## rock-salt NaCl, at p = 4 GPa
PET-OMAD-S (machine-learned potential) results
cell volume per atom: 20 Å3/atom
observed: NaCl (Fm-3m) at ambient pressure: volume 22.19 Å³/atom (diffraction)

## CuFeOF3 [P21]
r²SCAN+rVV10 results
cell volume per atom: 11 Å3/atom

## W$_3$P [I$\bar{4}$2m, tetragonal]
PBE results
cell volume per atom: 15 Å3/atom

## Li$_6$PbSi [R$\bar{3}$m, rhombohedral]
r2SCAN results
magnetic moment: 0.0 Bohr magnetons per atom

## ScCo$_3$B [Pm$\bar{3}$m, cubic]
PBE results
ρ$_{calc}$: 6.73 g/cm3
decomposition energy ΔE$_d$ (compound minus competing phases): 43 meV per atom
cohesive energy E$_c$: 5.48 eV per atom
DOS at the Fermi level: 0.38 per eV per atom

## FeB [P$\bar{6}$m2, hexagonal]
r2SCAN results
ρ$_{calc}$: 6.90 g/cm3
cohesive energy E$_c$: 5.36 eV per atom
DOS at the Fermi level: 0.339 per eV per atom
observed: FeB (orthorhombic, Pnma): density 6.7 g/cm³

## Rb$_2$NbO$_2$N [Cmce, orthorhombic]
r²SCAN+rVV10 results
cell volume per atom: 21 Å3/atom

## wurtzite SiC, biaxially strained by -0.5% in the (10$\bar{1}$0) plane
PBE results
cell volume per atom: 10 Å3/atom
observed: unstrained SiC (P63mc): volume 10.34 Å³/atom (diffraction)

## FePtBe$_2$ [I4/mmm, tetragonal]
r2SCAN results
largest atomic magnetic moment: 2.68 μB
magnetisation μ$_{0M}$: 0.00 T
absolute DOS spin polarization at E$_F$: 0.0 %
lowest energy among non-FM spin configurations, referenced to FM: -28.1 meV per magnetic atom

## LiSrAs [Pnma]
r2SCAN results
ρ$_{calc}$: 4.04 g/cm3
decomposition energy ΔE$_d$ (compound minus competing phases): -69 meV per atom
cohesive energy E$_c$: 3.29 eV per atom

## cementite-type Cr$_3$C
r2SCAN results
largest atomic magnetic moment: 1.24 μB
magnetisation μ$_{0M}$: 0.01 T
absolute DOS spin polarization at E$_F$: 15 %
lowest energy among non-FM spin configurations, referenced to FM: -9 meV per magnetic atom

## zinc-blende ZnSe [F-43m], +1.5% biaxial strain in the (001) plane
PBEsol results
average electron effective mass: 0.09 m₀
observed: unstrained ZnSe (F-43m): electron mass 0.16 m_e (298 K, density-of-states)

## CsTlFe$_2$O$_4$ [R$\bar{3}$, rhombohedral]
r²SCAN+U results
formation energy: -1.5 eV per atom

## InAlTe$_3$ [Cc, monoclinic]
r2SCAN results
remark: without LO-TO splitting
ω$_{max}$(Γ): 336 cm-1

## Hf$_2$SbTe [P$\bar{6}$m2, hexagonal]
anisotropic Eliashberg theory in PBEsol results
superconducting critical temperature T$_c$ (anisotropic Migdal–Eliashberg): 1.0 K

## YbScAs [I4/mmm, tetragonal]
r2SCAN results
largest atomic magnetic moment: 0.42 μB
magnetisation μ$_{0M}$: 0.12 T
absolute DOS spin polarization at E$_F$: 51 %
lowest energy among non-FM spin configurations, referenced to FM: 3 meV per magnetic atom

## rock-salt SrTe
HSE03 results
calculated VBM–CBM gap: 2.2 eV
observed: smallest direct gap 3.6 eV (optical spectroscopy)

## YbB2C2 [P4/mbm]
r2SCAN results
magnetic moment: 0.1 Bohr magnetons per atom

## MgZn$_2$O$_3$ [I$\bar{4}$m2, tetragonal]
PBEsol results
incompressibility: 137 GPa

## YC6 [Pm-3m]
PBEsol results
lowest q = 0 optical phonon frequency ν$_{opt}$ (minus sign if imaginary): -754.9 cm-1

## LaRe$_4$Si$_2$ [Cmmm, orthorhombic]
r2SCAN results
calculated VBM–CBM gap: 0.0 eV

## TiSn$_2$S$_3$Se$_3$ [R3, rhombohedral], nanosheet, number of layers: 1
PBE+D3(BJ) results
cleaving energy: 0.4 J m-2

## AuTlAl4 [P4/mmm]
PBE results
magnetic moment: 0.0 Bohr magnetons per atom

## AlO(OH) [R3m, rhombohedral]
r²SCAN+D4 results
polar well depth: 9.9 meV per atom
polarisation reversal barrier: 9.9 meV per atom

## WSSe, nanosheet, biaxial strain ε$_∥$ = -0.75%
PBEsol results
remark: doubtful
ionisation energy: 5.8 eV

## cubic SrCl$_2$, under uniaxial strain of -4.5% in the [111] direction
GW (G0W0@PBE) results
calculated VBM–CBM gap: 7.7 eV
observed: unstrained SrCl2 (Fm-3m): band gap 7.5 eV (Cl K and L2)

## SrAl$_2$Ge$_2$ [I4/mmm, tetragonal]
r2SCAN results
magnetic moment: 0.0 Bohr magnetons per atom

## NiBeAs [F$\bar{4}$3m, cubic]
r2SCAN results
electron-phonon resistivity at 300 K: 18 micro-ohm cm

## Cs$_2$RbTe$_2$ [C2/m, monoclinic]
HSE06 results
calculated smallest direct band-gap energy E$_g$,dir: 1.74 eV

## MgPbSe$_2$ [R$\bar{3}$m, rhombohedral]
PBEsol results
elastic constant C$_{13}$: 43.99 GPa
elastic constant C$_{33}$: 96.67 GPa
elastic constant C$_{44}$: 39.99 GPa
polycrystalline Poisson's ratio ν (Hill average): 0.279
longitudinal wave speed c$_L$ in a polycrystal: 3.879 km/s
transverse acoustic velocity v$_T$ in polycrystalline form: 2.149 km/s

## Mg$_4$S$_9$ [P1, triclinic]
r2SCAN results
calculated VBM–CBM gap: 2.0 eV

## Sr2CaTeO6 [C2/m]
r2SCAN results
magnetic moment: 0.0 Bohr magnetons per atom